Crystal & Space group & Case & Theory & Theoretical band gap [eV] & observed \\
\hline
C$_{12}$H$_{20}$S$_6$ & I4$_1$/a & - & DFT-HSE06 & 4.7 & - \\
Ba$_2$YGaTe$_5$ & Cmc2$_1$ & - & vdW-DF-cx & 0.3 & band gap = 1.08 eV (powder, diffuse reflectance) \\
InAl4Sb4As & Cm & - & DFT-HSE06 & 1.4 & - \\
ScAuSn5 & P4/mmm & - & DFT-HSE06 & 0.0 & - \\
R-Nb$_2$O$_5$ & - & under uniaxial strain of +2% in the [010] direction & GW (G₀W₀@r2SCAN) & 3.7 & unstrained Nb2O5 (phase not stated): band gap = 3.49 eV \\
Sn3Ge4C & P3m1 & at 1.5 GPa & DFT-HSE06 & 0.0 & - \\
SrMg$_4$Ga$_2$ & Cmmm & (100) surface plane, slab thickness = 11.3 Å & DFT-HSE06 & 0.0 & - \\
IrSeF & P3m1 & same cell size and shape as IrSF & r2SCAN+D3(BJ) & 1.4 & - \\
CaVZnF6 & P312 & on the lattice of SrVZnF6 & DFT-r2SCAN & 1.3 & - \\
Ba2GeO4 & I4/mmm & +2% uniaxial strain along [001] & DFT-HSE06 & 4.1 & - \\
YInWO6 & P42nm & - & DFT-HSE06 & 3.9 & - \\
Tl4GaBr5 & I4/mmm & - & DFT-HSE06 & 2.5 & - \\
Sc2TeO6 & P321 & - & DFT-HSE06 & 5.0 & - \\
Be$_4$AlO$_4$N & P3m1 & - & DFT-HSE06 & 6.7 & - \\
Rb2KScF6 & P21/c & - & DFT-HSE06 & 8.9 & - \\
Fe$_7$Ni$_3$ & C2/m & - & DFT-r2SCAN & 0.0 & - \\
CsInTe2 & C2/c & - & DFT-r2SCAN & 1.8 & CsInTe2 (I4/mcm): band gap = 2.16 eV \\
TiAl3-type VPd$_3$ & - & - & DFT-r2SCAN & 0.0 & - \\
LaOs$_2$Al$_2$B & P4/mmm & - & DFT-r2SCAN & 0.0 & - \\
BaZnO$_2$ & P3$_1$21 & - & HSEsol & 4.0 & - \\
GaAl$_2$Te$_3$ & C2/m & - & r2SCAN+rVV10 & 1.6 & - \\
CaLaFeWO$_6$ & P1 & - & r2SCAN+U & 1.4 & - \\
FrPd$_2$O$_3$ & R-3m & - & DFT-HSE06 & 1.9 & - \\
InTiSn2Cl8 & P-1 & - & DFT-HSE06 & 2.6 & - \\
K2SnBr4 & C2/m & - & DFT-HSE06 & 3.1 & - \\
TaS2H & R3m & - & GW (G₀W₀@HSE06) & 3.2 & - \\
ZnScInO$_4$ & Imma & - & DFT-HSE06 & 4.1 & - \\
TiZr$_6$Bi & R-3 & - & HSEsol & 0.0 & - \\
CaI2 & R-3m & sheet, 4 layers & HSEsol & 4.7 & bulk CaI2 (P-3m1): band gap = 6.0 eV \\
HfCu4Si2 & P42/mnm & - & DFT-HSE06 & 0.0 & - \\
Ni$_3$Ir$_2$Zn & P-1 & - & DFT-HSE06 & 0.0 & - \\
Mn$_5$Fe$_5$Si$_6$ & Amm2 & - & DFT-r2SCAN & 0.0 & - \\